First-principles data

* cubic ordered In<sub>0.25</sub>Al<sub>0.75</sub>P in P-43m, No. 215, Mg substituting for Al (Mg<sub>Al</sub>): r²SCAN with HSE06 band edges (remark: further charges may be stable) unpaired electrons (charge 0) 1, unpaired electrons (charge -1) 0.00
* triclinic Zr<sub>4</sub>HfC<sub>4</sub> in P-1, No. 2: r²SCAN, at 300 K with vibrations volume at 300 K with vibrations by r2SCAN 14.55 Å³ per atom
* monoclinic SbAsTe<sub>3</sub> in C2/m, No. 12: r²SCAN and r²SCAN+rVV10 highest polar longitudinal frequency 191 cm-1
* rhombohedral Zn<sub>7</sub>Pd<sub>2</sub>Ca<sub>3</sub> in R-3m, No. 166: r2SCAN bulk modulus 68 GPa
* orthorhombic Zn<sub>2</sub>HgS<sub>3</sub> (010) surface in Fdd2, No. 43: r2SCAN surface energy 0.39 J/m2
* trigonal CrLiRbO<sub>4</sub> in P31c, No. 159: r2SCAN (remark: signs depend on the cell's orientation) second-harmonic coefficient (d33) 2.72 pm/V, second-harmonic coefficient (d11) 1.10 pm/V, second-harmonic coefficient (d31) -0.94 pm/V
* monoclinic V<sub>3</sub>P<sub>4</sub>O<sub>16</sub> in P2<sub>1</sub>/c, No. 14: r²SCAN+U volume 12.5 Å³/atom
* BiPtTeO6 in P-31c: r2SCAN bulk modulus 139 GPa
* orthorhombic FeLaAs<sub>2</sub> in Pmma, No. 51: r2SCAN elastic constant (C44) 39.1 GPa, elastic constant (C55) 52.7 GPa, elastic constant (C66) 43.6 GPa
* rhombohedral ordered Cd<sub>0.5</sub>Zn<sub>0.5</sub>O in R3m, No. 160: r2SCAN mean electron effective mass 0.12 m_e
* Ag2ZnSnS4 in I-42m, holes: r²SCAN with spin–orbit coupling (remark: The undoped crystal's own electrons and holes change the coefficient by 10 μV/K or more up to 10¹⁸ per cm³ at 600 K and up to 10¹⁹ at 900 K, and the second set's often at heavier doping and lower temperature too. Those values, of which some even have their sign reversed, hang on the gap, and on giving electrons and holes the same relaxation time. r2SCAN usually makes a gap too narrow. HSE06 gives these bands a gap of 1.34 eV) highest power factor over relaxation time (300 K) 11 ×10¹⁰ W/(m K² s), highest power factor over relaxation time (600 K) 33 ×10¹⁰ W/(m K² s), highest power factor over relaxation time (900 K) 51 ×10¹⁰ W/(m K² s)
* Sc2Se3 in Fddd, holes: HSE06 with spin–orbit coupling highest power factor over relaxation time (300 K) 4.9 ×10¹⁰ W/(m K² s), highest power factor over relaxation time (600 K) 13 ×10¹⁰ W/(m K² s), highest power factor over relaxation time (900 K) 22 ×10¹⁰ W/(m K² s)
* γ′-Fe4N in Pm-3m: r2SCAN net magnetic moment 2.18 μB/atom; vs measured: saturation moment per atom 1.77 μB (γ′, antiperovskite, 0 K)
* orthorhombic AuNiF in Cmc2<sub>1</sub>, No. 36: HSE06 calculated band gap 0.00 eV
* L12 Ni<sub>3</sub>Si (111) surface, NSP calculation: r2SCAN work function 5.08 eV
* trigonal Hg<sub>2</sub>PbTe<sub>3</sub> in P-3m1, No. 164, P = 3 GPa: revTPSS volume 28.1 Å³/atom
* trigonal Hf<sub>2</sub>CN<sub>4</sub> in P-3m1, No. 164: r2SCAN highest phonon frequency 2238 cm-1, highest longitudinal phonon frequency at gamma 2238 cm-1, mean phonon frequency 494 cm-1, Debye temperature of the mean phonon frequency 948 K, widest phonon gap 699 cm-1, zero point energy 91.9 meV/atom
* orthorhombic FrSbTeO<sub>6</sub> in Imma, No. 74: HSE06 calculated least direct gap 2.87 eV, calculated band gap with spin-orbit coupling 2.48 eV, calculated least direct gap with spin-orbit coupling 2.87 eV
* triclinic CeBN<sub>2</sub> in P-1, No. 2: r2SCAN electrons per atom (filled shells, N 2p) 4.0, band centre from the valence band top (filled shells, N 2p) -4.68 eV
* cubic PtHfBa<sub>2</sub>O<sub>6</sub> in Fm-3m, No. 225: r²SCAN-L calculated smallest direct gap 1.755 eV
* triclinic Ta<sub>3</sub>SiBi<sub>2</sub> in P-1, No. 2: r2SCAN formation energy -0.25 eV/atom
* orthorhombic AlBiSr<sub>2</sub>Te<sub>5</sub> in Cmc2<sub>1</sub>, No. 36: r²SCAN shifted to the HSE06 gap with spin–orbit coupling calculated onset above band gap 0.16 eV, onset of direct absorption at 10 per μm 1.66 eV, direct absorption at 589 nm 22 per μm, efficiency of an ideal solar cell 0.5 μm thick by direct absorption 28.2 %
* post-perovskite MgGeO<sub>3</sub>, under biaxial strain of +1% in the (100) plane, other dimensions fixed: HSE06 calculated band gap 4.56 eV; vs measured: unstrained MgGeO3 (Pbca): optical gap 5.68 eV (polycrystal, 295 K, diffuse reflectance)
* diamond-cubic Si, diffusion of Si-site Ga via Si vacancies, q = -1, unpaired electrons: 2: RPA+ on HSE06's orbitals (remark: HSE06's gap at that k-point is only 0.30 eV in one structure, and the RPA is unsure at small gaps; The program warned of gap_may_close and lost_moment; this method missed its lab check) migration barrier (in all three dimensions) 1.24 eV
* amorphous Zn74Hf15Sn11 oxide: r²SCAN+rVV10 (remark: a learned potential made the glass) electronic dielectric constant 4.24, static dielectric constant 15.4
* tetragonal GaInCu<sub>2</sub>Te<sub>4</sub> in I-4, No. 82: r²SCAN+rVV10 and r²SCAN elastic constant (C16) 0.4 GPa
* triclinic C<sub>16</sub>H<sub>12</sub>AgClN<sub>2</sub>O<sub>4</sub>S in P-1, No. 2: r²SCAN+rVV10 mean Bader basin volume (Cl) 5.4 Å³
* EuAu3In3 in Pmmn: r2SCAN nearest neighbours (Au–In) 2.71 Å, nearest neighbours (Eu–Au) 3.30 Å
* trigonal PuBaNaCl<sub>6</sub> in P-31c, No. 163: r²SCAN+U site moments (Pu) 4.72 μB
* cubic AlMgY<sub>2</sub> in Fm-3m, No. 225: r2SCAN unscreened plasma energy of free electrons 3.05 eV, lowest plasmon 12.56 eV, interband onset 0.53 eV, sunlight absorbed by an opaque piece 46 %, daylight through a 10 nm film 21 %, mean interband ε2 from 800 to 2500 nm 22
* tetragonal YCaSe<sub>2</sub> in P4/mmm, No. 123: MS0 formation energy -1.99 eV/atom
* tetragonal AlMn<sub>2</sub>Si in I4mm, No. 107: r2SCAN volume 12.7 Å³/atom